Computed values

Formula; Symmetry; Case; Theory; Result; experiment
Bi2W4Se5S3Br3Cl3; P3; -; DFT-HSE06; theoretical VBM–CBM gap 1.82 eV; -
alpha-beryllium monoxide; -; +1% biaxial strain in the (10-10) plane; rMS-RPBEl; V/N 7.2 Å^3/atom; unstrained BeO (P63mc): volume 6.90 Å³/atom (diffraction)
GaMoNi6; P4/mmm, no. 123; -; DFT-r2SCAN; "lightness (L*) 85; CIELAB a* -1; b* coordinate in CIELAB colour space 2; chroma (C*ab) 3"; -
Ga4ScZn; Immm, no. 71; -; DFT-r2SCAN; "principal component of the electric field gradient at the scandium site -0.81 ×10²¹ V/m²; electric field gradient asymmetry η at the scandium nucleus 0.41; magnitude of the Sc quadrupole coupling constant 4.32 MHz; highest zero-field quadrupole resonance frequency of the Sc nuclei 0.909 MHz; principal component of the electric field gradient at the zinc site 3.39 ×10²¹ V/m²; electric field gradient asymmetry η at the zinc nucleus 0.98"; -
Fr6NiSi2O8; P-1; -; r²SCAN+U; "3d-projected electron count per Ni site in the occupied bands 8.5; VBM-referenced center of mass of the occupied Ni 3d partial DOS -1.26 eV; 3p-projected electron count per Si site in the occupied bands 0.9; VBM-referenced center of mass of the occupied Si 3p partial DOS -3.83 eV; 2p-projected electron count per O site in the occupied bands 5.2; VBM-referenced center of mass of the occupied O 2p partial DOS -2.46 eV"; -
Ca5Mg3; I4/mcm, no. 140; -; DFT-r2SCAN; Ca 3d partial density of states at the Fermi level per eV per Ca atom 0.80; -
CaF5In; C2/c, no. 15; -; DFT-r2SCAN; "electron Fröhlich coupling constant 4.94; electron polaron binding energy 233 meV; effective mass of the electron polaron 2.5 m_0; Fröhlich α (holes) 14.6; average energy of the polar longitudinal-optic modes 44 meV"; -
2H-stannic sulfide; P-3m1, no. 164; at 600 K; r²SCAN+rVV10; "median group velocity vg of the heat carriers in the most thermally resistive direction 1.5 km/s; κ-weighted median phonon lifetime for transport along the least conductive direction 37 ps"; -